First-principles data

LuMn2O5 (space group Pbam, No. 55); r2SCAN+U; Weiss constant θ 21 K; vs experiment: Curie-Weiss temperature = -415 K (single crystal, Curie-Weiss fit above 55 K, magnetic susceptibility)
ordered La2Se1.5S1.5 (space group Pm, No. 6), 1/1 superlattice; PET-OMat-S (machine-learned potential); bulk modulus 54 GPa
ZnSiAsP (space group I2_12_12_1, No. 24); DFT-r2SCAN (remark: without LO-TO splitting); highest phonon wavenumber at q = 0 (without LO–TO splitting) 464 cm⁻¹
HfNi2Si3 (space group P-4m2, No. 115); r2SCAN+rVV10; density of states within about 0.2 eV of the Fermi energy 0.293 states/eV per atom
Pa2NpO7 (space group R-3m); DFT-r2SCAN; mean Bader basin volume V_Bader of Pa 15.2 Å3; mean Bader basin volume V_Bader of Np 15.5 Å3; mean Bader basin volume V_Bader of O 12.8 Å3
4H-carborundum, point defect Si_C, on the 2a site, fractional coordinates 0, 0, 0.19; DFT-HSE06; PL FWHM (300 K, electron capture, initial charge +1) 0.44 eV
RbMnPuCl6 (space group P-31c, No. 163); r2SCAN+U+rVV10 shifted to the HSE06 gap; long-wavelength refractive index 1.62; electronic dielectric constant 2.63; n(589 nm) 1.64; birefringence in the long-wavelength limit 0.029; Δn at 589 nm 0.032; Abbe number Vd 52
YAu4In (space group P4/mmm, No. 123); DFT-r2SCAN; principal component of the electric field gradient at the yttrium site -3.64 ×10²¹ V/m²; ηQ(Y) 0.09; principal component of the electric field gradient at the indium site -4.60 ×10²¹ V/m²; ηQ(In) 0.06; magnitude of the In quadrupole coupling constant 85.9 MHz; highest nuclear quadrupole resonance frequency of indium 14.3 MHz
MnPd3Au2 (space group Cmmm, No. 65); DFT-r2SCAN; rigidity modulus 46.5 GPa; tensile modulus 127 GPa; Poisson's ratio σ 0.37; density 13.5 g/cm3; B 157 GPa; universal elastic anisotropy index 1.7
WICl3 (space group C2/c, No. 15); r2SCAN+U+rVV10; DOS effective mass md* of the conduction band 6.9 m₀; conduction band effective density of states Nc at 300 K 4.6e+20 cm^-3; spacing of the two lowest conduction bands in the spin channel of the CBM 0.02 eV; effective mass (holes) 6.3 m₀; density-of-states mass md* for holes 4.6 m₀; effective DOS Nv (T = 300 K) 2.5e+20 cm^-3
La3TaO7 (space group Cmmm, No. 65); DFT-r2SCAN (remark: has imaginary modes); electronic dielectric constant 4.41; index of refraction 2.10; linear birefringence 0.052; R (below Eg) 0.126; electronic part of the polarisability (αel) 21.5 Å³ per formula unit; highest polar longitudinal optical phonon frequency 709 cm⁻¹
Mg2GeSiN4 (space group Pmn2_1, No. 31); AMSET without the carriers' screening of phonons (r2SCAN's bands fitted to HSE06's, with spin-orbit coupling); AMSET electron drift mobility at T = 600 K 70 cm²/(V s); maximum n-type power factor at 600 K (AMSET) 3.0 μW/(cm K²); n-type Seebeck coefficient S (10¹⁹ cm⁻³, 600 K, AMSET) -206 μV/K; maximum n-type thermoelectric figure of merit at 600 K for an assumed κL 0.16; electron mobility μe at 600 K along the second-highest-mobility axis (AMSET) 61 cm²/(V s); polar optical phonon scattering rate of electrons in the pure crystal at 600 K 65.4 per ps
Mn2AlC (space group P6_3/mmc, No. 194), double counting: fixed, bands: r2scan, kelvin: 600; r2SCAN+DMFT at 600 K with a fixed double counting, paramagnetic; DMFT gap in the paramagnetic phase 0.0 eV; largest instantaneous local magnetic moment along one axis from DMFT 2.10 μ_B
SmMoO4F (space group P21/c), (10-2) surface, ending in O over F and 2 O; DFT-r2SCAN; specific surface energy 0.44 J/m^2
3R-gallium(II) selenide, P = 1.5 GPa; rev-vdW-DF2; volume 23.7 Å^3/atom; vs experiment: GaSe (P63/mmc) at ambient pressure: volume = 24.13 Å³/atom (diffraction)
KNiCl3 (potassium trichloronickelate(II)) (space group P6_3cm, No. 185); r2SCAN+U; in-plane (ab) hole effective mass 11 m₀; c-axis hole effective mass 6.2 m₀